{"compound": "ZrSnO4", "space_group": "I41/a", "system": "electrons", "method": "r2SCAN with spin–orbit coupling", "highest power factor over relaxation time (300 K) [×10¹⁰ W/(m K² s)]": 5.5, "highest power factor over relaxation time (600 K) [×10¹⁰ W/(m K² s)]": 16, "highest power factor over relaxation time (900 K) [×10¹⁰ W/(m K² s)]": 27}
{"compound": "RuIn2", "space_group": "P4/mmm", "system": "neutral In-on-Ru antisite, 24-atom cell", "method": "SCAN+rVV10", "density of states within about 0.4 eV of the Fermi level [states/eV per atom]": 0.381}
{"compound": "MnNiIr2 intermetallic", "space_group": "No. 123", "method": "r2SCAN", "states at the Fermi level per eV per atom of its element (Mn 3d)": 0.36, "states at the Fermi level per eV per atom of its element (Ni 3d)": 0.67, "states at the Fermi level per eV per atom of its element (Ir 5d)": 0.85}
{"compound": "Ca5Pd2Sn intermetallic", "space_group": "No. 140", "method": "r2SCAN", "net magnetic moment [μB per atom]": 0.05}
{"compound": "GaAl3O6", "space_group": "P-1", "system": "Si on Ga's site, in the growth that favours it most", "method": "r2SCAN with HSE06 band edges", "remark": "further charges may be stable", "formation energy with Fermi level at valence band top (charge +1) [eV]": -3.04, "formation energy with Fermi level at valence band top (charge -1) [eV]": 9.22}
{"compound": "ordered Zn0.25Hg0.75S", "space_group": "No. 215", "method": "PBEsol", "mean lattice thermal conductivity at 300 K [W/(m K)]": 1.487, "mean lattice thermal conductivity at 300 K with a single isotope of each element [W/(m K)]": 1.496}
{"compound": "nickel niobium vanadium oxide (NiNbVO6)", "space_group": "No. 1", "method": "SevenNet-l3i5 (machine-learned potential)", "remark": "doubtful", "bulk modulus [GPa]": 92}
{"compound": "CoPdPtAu intermetallic", "space_group": "No. 99", "method": "r2SCAN with spin–orbit coupling", "orbital moments (spins along c, Co) [μB]": 0.082, "orbital moments (spins along a, Co) [μB]": 0.059}
{"compound": "NaScSn2O6", "space_group": "R3", "method": "r2SCAN", "remark": "doubtful", "hole mass (harmonic mean over directions) [m_e]": 3.397}
{"compound": "P21/c Ba2TiO4(10-1) on Pm-3m LaAlO3(110)", "method": "r2SCAN+rVV10 with HSE06 band edges", "valence offset (film less substrate) [eV]": -0.76, "conduction offset (film less substrate) [eV]": 0.14}
{"compound": "Ti2Ni2Cu2GaAl", "space_group": "P-4m2", "method": "r2SCAN", "field gradient Vzz (Al) [×10²¹ V/m²]": -0.07, "field gradient's asymmetry (Al)": 0.00, "quadrupole coupling size (Al) [MHz]": 0.232, "highest NQR line (Al) [MHz]": 0.069}
{"compound": "TiWO5", "space_group": "Pnma", "method": "r2SCANh", "theoretical band gap [eV]": 3.60}
{"compound": "magnesium gallium molybdenum oxide (MgGaMoO4)", "space_group": "No. 74", "method": "r2SCAN+U", "isochoric specific heat at 298 K [J/(g K)]": 0.509}
{"compound": "3R-silver indium oxide", "system": "[11-20]–[0001] shear strain: +2.4%", "expt.": "unstrained AgInO2 (3-layer polytype, R-3m): smallest direct gap 3.0 eV (powder, diffuse reflectance)", "method": "HSE06", "theoretical smallest direct gap [eV]": 2.520}
{"compound": "LaIn intermetallic", "space_group": "No. 123", "method": "r2SCAN", "field gradient Vzz (La) [×10²¹ V/m²]": -5.35, "field gradient's asymmetry (La)": 0.00, "quadrupole coupling size (La) [MHz]": 26.7, "highest NQR line (La) [MHz]": 5.71, "field gradient Vzz (In) [×10²¹ V/m²]": -11.0, "field gradient's asymmetry (In)": 0.00}
{"compound": "CuC10N2H8Br4", "space_group": "No. 2", "method": "r2SCAN+rVV10", "other spins edge below the valence band top [eV]": 0.64, "other spins edge above the conduction band bottom [eV]": 1.38}
{"compound": "CaAl2Ge2O8", "space_group": "P-3", "method": "r2SCAN", "quadrupole coupling size (Al) [MHz]": 2.33, "highest NQR line (Al) [MHz]": 0.699, "field gradient Vzz (Ge) [×10²¹ V/m²]": -3.49, "field gradient's asymmetry (Ge)": 0.00, "quadrupole coupling size (Ge) [MHz]": 16.6, "highest NQR line (Ge) [MHz]": 2.76}
{"compound": "K2VBr4", "space_group": "Cmmm", "method": "r2SCAN+U+rVV10", "site moments (V) [μB]": 2.62}
{"compound": "BiSiSe3", "space_group": "No. 148", "system": "I dopant on a Se site", "method": "r2SCAN+rVV10 with HSE06 band edges", "remark": "further charges may be stable", "transition level above valence band (+1/-1) [eV]": 0.96, "transition level below conduction band (+1/-1) [eV]": 0.34}
{"compound": "sodium manganese chloride (Na3Mn2Cl8)", "space_group": "No. 12", "method": "r2SCAN+U+rVV10", "formation energy [eV per atom]": -1.67}
{"compound": "YBiSc2(BO3)4(100)", "space_group": "No. 1", "method": "r2SCAN", "surface energy [J/m²]": 0.80}
{"compound": "copper gallium aluminum oxide (Cu2GaAlO4)", "space_group": "No. 164", "system": "missing Cu atom", "method": "r2SCAN with HSE06 band edges", "unpaired electrons (charge 0)": 1, "unpaired electrons (charge -1)": 0.00}
{"compound": "S_C substitutional impurity at the interface between TiC(111) and 4H-SiC(0001)", "system": "2D concentration of 3.05×10¹⁴ atoms per cm²", "method": "HSE06", "remark": "a lone dopant may differ; an idealized interface; the same calculation in r2SCAN failed its lab check on Si and Ge", "segregation energy (from the interior of 4H-SiC) [eV]": -3.28, "segregation energy (from the interior of TiC) [eV]": 0.18, "partition energy (inside TiC less inside 4H-SiC) [eV]": -3.46, "shift of the electron barrier (doped less clean) [eV]": -0.10}
{"compound": "C3H3BrN2Se3", "space_group": "P21/m", "method": "MACE-MPA-0+D3(BJ) (machine-learned potential)", "remark": "doubtful: it relaxed to a cell whose proportions differ from the given one's by over 8%", "formation energy [eV per atom]": 0.17}
{"compound": "CuMoO4 (copper(II) molybdate)", "space_group": "No. 125", "method": "PBEsol", "density of states within about 0.4 eV of the Fermi level [states/eV per atom]": 0.663, "spin polarisation near the Fermi level [%]": -52.10, "largest spin moment on one atom [μB]": 0.559}
{"compound": "MgGaTlSe2Te2", "space_group": "No. 5", "method": "PBEsol", "volume [Å³ per atom]": 29.8}
{"compound": "zinc tin phosphide (ZnSnP14)", "space_group": "No. 62", "method": "r2SCAN", "electron density of states mass [m_e]": 2.9, "effective density of conduction states at 300 K [per cm³]": 1.3e+20, "distance to the next conduction band [eV]": 0.00, "hole mass [m_e]": 1.5, "hole density of states mass [m_e]": 1.8, "effective density of valence states at 300 K [per cm³]": 6e+19}
{"compound": "cesium cobalt fluoride (CsCoF3)", "space_group": "No. 12", "method": "r2SCAN+U", "mean phonon frequency (Cs) [cm-1]": 70, "mean phonon frequency (Co) [cm-1]": 214, "mean phonon frequency (F) [cm-1]": 251}
{"compound": "ZnAs (100) covered by Cu3Au (100)", "method": "r2SCAN+rVV10", "shortest distance across [Å]": 2.36, "interface dipole [eV]": -0.42}
{"compound": "AgMg2GaS4", "space_group": "I-42m", "method": "r2SCAN", "field gradient Vzz (Ag) [×10²¹ V/m²]": 4.81, "field gradient's asymmetry (Ag)": 0.00, "field gradient Vzz (Mg) [×10²¹ V/m²]": 0.29, "field gradient's asymmetry (Mg)": 0.00, "quadrupole coupling size (Mg) [MHz]": 1.38, "highest NQR line (Mg) [MHz]": 0.415}
{"compound": "ZrF4 (zirconium fluoride)", "space_group": "No. 14", "system": "T/K = 600", "method": "r2SCAN", "cubic forces at classical thermal displacements percent of harmonic": 21, "four phonon percent of heat carrying phonons scattering": 11, "tunnelling percent of conductivity": 32}
{"compound": "Mn2FePd6 intermetallic", "space_group": "No. 69", "method": "PBEsol", "remark": "not the ground state", "volume [Å³ per atom]": 14.1}